Computed values

crystal; symmetry; system; theory; remark; result; lab value
Cu2HgSiTeS3; Cm, no. 8; -; r2SCAN meta-GGA; -; "ρ_calc 5.66 g cm⁻³; formation energy with respect to competing phases 91 meV atom⁻¹; cohesive energy Ec 3.38 eV atom⁻¹"; -
beta-BaAlF5; -; fluorine vacancy defect, 4e site (0.43, 0.62, 0.45); r²SCAN with HSE06 band edges; -; FWHM at 300 K of the luminescence from hole capture by a centre of charge 0 0.95 eV; -
AgMg(110) on Al-ended Ta2AlC(0001) (211 MAX structure); -; -; r²SCAN+rVV10; -; "reversible work per unit area to separate the interface into two free surfaces 2.53 J m-2; work of adhesion Wad (at most 2γ_metal) 2.18 J m-2; θc 0 deg; interlayer distance at the interface 2.27 Å"; -
ordered Cd0.5Zn0.5S; Pna21, no. 33; cadmium vacancy defect; r²SCAN with HSE06 band edges; further charges may be stable; full width at half maximum of the emission band at 300 K for electron capture at charge -1 0.32 eV; -
δ-WO3; -; antimony-on-tungsten substitution, Wyckoff position 2i (0.25, 0.53, 0.72); r²SCAN with HSE06 band edges; -; "number of singly occupied orbitals in the +2 charge state 1; number of singly occupied orbitals in the +1 charge state 0.00; number of singly occupied orbitals in the 0 charge state 1; number of singly occupied orbitals in the -1 charge state 0.00"; -
C16H20NiO10; P-1, no. 2; -; r²SCAN+rVV10; -; "300 K effective density of valence-band states NV 2.9e+20 cm⁻³; VB1–VB2 splitting in the spin channel of the VBM 0.41 eV; magnitude of the VBM offset between spin channels 0.00 eV"; -
ordered Mg0.5Zn0.5Te; Pmn21, no. 31; -; HISS; -; computed energy band gap 3.03 eV; -
SrTiSi2O7; C2; -; r2SCAN meta-GGA; -; "computed volume deformation potential of the minimum direct band gap -5.77 eV; inverse volume compressibility 142 GPa"; -
cubic GaP; -; complex of interstitial hydrogen and a gallium vacancy defect; r2SCAN meta-GGA; -; "charge-state transition level (0/-) referenced to the VBM 0.31 eV; charge-state transition level (-/2-) referenced to the VBM 0.58 eV"; -
Cs4MgBi2; P21/c, no. 14; -; r²SCAN, at 300 K with vibrations; -; r2SCAN volume at 300 K including vibrational effects 55.50 Å³/atom; -
TiRh2Cd; P4/mmm, no. 123; -; r2SCAN meta-GGA; -; "R(450 nm) 47 %; R(550 nm) 52 %; R(633 nm) 56 %; R(650 nm) 57 %"; -
L12 CoPt3; -; -; r²SCAN+SOC; doubtful: the run may have ended in a false, metastable or unconverged electronic or spin state; net magnetization 0.80 μ_B/atom; saturation moment per atom = 0.61 μB
Ca4GdO(BO3)3; Cm, no. 8; -; r²SCAN and HSE06; signs depend on the cell's orientation; "piezoelectric stress coefficient e11 0.27 C/m2; piezoelectric stress coefficient e12 0.46 C/m2; piezoelectric stress coefficient e13 -0.17 C/m2; piezoelectric stress coefficient e15 0.26 C/m2; piezoelectric stress coefficient e24 0.28 C/m2; piezoelectric stress coefficient e26 0.67 C/m2"; -
KAgO; I4/mmm, no. 139; -; r2SCAN meta-GGA; -; E_form -0.89 eV atom⁻¹; -
4H-SiC; -; calcium hopping between interstitial positions, q=+2; r2SCAN meta-GGA; -; "(0 0 1) in-plane migration barrier 2.72 eV; upper-bound estimate of the three-dimensional migration energy barrier 3.16 eV"; -
CuGa2AsTe2; I-4m2; -; DFT (PBEsol); -; E_form -0.25 eV atom⁻¹; -